First-principles data

Crystal, Space group, Case, measured, Theory, Remark, Result
MoWS₄, No. 8, "two-dimensional (2D) nanosheet, layer count 2", -, PET-MAD-S 1.6+D3(BJ) (machine-learned potential), -, cleavage energy 0.5 J/m2
NaYbSe2, R-3m, -2% uniaxial strain along [1-100], -, PBE, -, mean transverse strain 0.501 %
Be₂KAsSe, No. 107, -, -, HSE06, -, calculated least direct gap 2.67 eV
ZnPtLa, No. 62, -, -, r²SCAN, -, energy of formation -1.0 eV/atom
NbZrC, No. 160, -, -, optB88-vdW, -, density of states within about 0.2 eV of the Fermi level 0.699 states/eV per atom; mean Fermi velocity 3.686 10⁵ m/s
RbMn2TaS4, Cm, -, -, r2SCAN+rVV10, -, density 3.68 g/cm³; energy above competing phases 262 meV/atom; cohesive energy 4.57 eV/atom
Au₂HgSiTe₄, No. 23, -, -, r2SCAN+rVV10, -, bulk modulus 23 GPa
AgO (silver monoxide), No. 88, -, -, r²SCAN, -, "share of the lattice thermal conductivity that is tunnelling between modes in r2SCAN at 300 K 9 %; ratio of the best direction's lattice thermal conductivity to the worst's at 300 K by the Boltzmann equation in r2SCAN 1.18; lattice thermal conductivity in its worst direction at 300 K by the Boltzmann equation in r2SCAN 3.22 W/(m K); mean width of the phonons, as a share of their frequency, in r2SCAN at 300 K 1.6 %; lattice thermal conductivity in its best direction at 300 K by the Boltzmann equation in r2SCAN 3.82 W/(m K); free path beyond which half of the heat is carried at 300 K by the Boltzmann equation in r2SCAN 6.4 nm"
Ag₂TlCsTe₂, No. 164, -, -, r2SCAN+rVV10, -, density 6.84 g/cm³; energy above competing phases 11 meV/atom; cohesive energy 2.92 eV/atom
VTi₂CN₂, No. 107, -, -, PET-OMAD-S (machine-learned potential), -, volume 9 Å³/atom
brucite MgH₂O₂, -, under biaxial strain of +3% in the (0001) plane, "unstrained MgH2O2 (brucite, trigonal, P-3m1): C33 46.3 GPa (single crystal, 300 K, Brillouin scattering), C44 21.7 GPa (single crystal, 300 K, Brillouin scattering)", PBE+D3(BJ), -, "elastic constant C33 69.27 GPa; elastic constant C44 29.18 GPa; energy relative to the unstrained cell 8.060 meV/atom; mean in-plane stress, positive in tension 5.547 GPa; Poisson's ratio (Hill average) 0.168"
Tl₂LiCsCl₆, No. 216, -, -, rev-vdW-DF2, -, volume 27 Å³/atom
Be₂LiNaF₆, No. 134, -, -, r2SCAN+rVV10, -, density 1.50 g/cm³; cohesive energy 4.90 eV/atom
TaNbTi₂N₄, No. 65, -, -, r²SCAN, -, density of states within about 0.2 eV of the Fermi level 0.417 states/eV per atom
BiSbSTe₂, No. 12, "two-dimensional (2D) nanosheet, layer count 2", -, PBE+D3(BJ), -, cleavage energy 0.4 J/m2
half-Heusler titanium cobalt antimonide, No. 216, under uniaxial strain of +2.4% in the [110] direction, -, LAK, -, "energy relative to the unstrained cell 6.166 meV/atom; uniaxial stress, positive in tension 4.782 GPa"
matlockite-type lanthanum oxychloride, -, -, -, r²SCAN, -, lowest optical phonon at the zone centre (negative if imaginary) 116.6 cm⁻¹
CsFeSbBr6, P-1, -, -, r2SCAN+rVV10, the magnetic order is undecided, largest atomic moment 3.58 μB; magnetisation 0.15 T; lead of parallel spins over the best other order 0.0 meV per magnetic atom
GdIr2Be2, I4/mmm, -, -, r²SCAN, -, largest atomic moment 7.07 μB; magnetisation 0.00 T; size of the spin polarisation at Fermi level 0.0 %; lead of parallel spins over the best other order -6 meV per magnetic atom
rocksalt strontium selenide, No. 225, under 6 GPa, SrSe (Fm-3m) at ambient pressure: zone-centre TO phonon 141 cm⁻¹, PBEsol, without LO-TO splitting, top optical phonon 168 cm-1
Ti₂N₂ICl, No. 25, -, -, r²SCAN, -, energy of formation -1.6 eV/atom
InLiSiTe₄, No. 82, -, -, "at 0 K, r2SCAN+rVV10", -, largest clamped Pockels coefficient r 6.70 pm/V; largest clamped n³r 122.5 pm/V; clamped n³r over the permittivity along the field in the best direction 13.09 pm/V
TaAlSrO₅, No. 15, -, -, r²SCAN, -, energy of formation -3.3 eV/atom
WN₂ (tungsten dinitride), No. 59, -, WN2 (hexagonal): density 7700 kg/m³, r2SCAN+rVV10, -, density 9.50 g/cm³; energy above competing phases 258 meV/atom; cohesive energy 6.26 eV/atom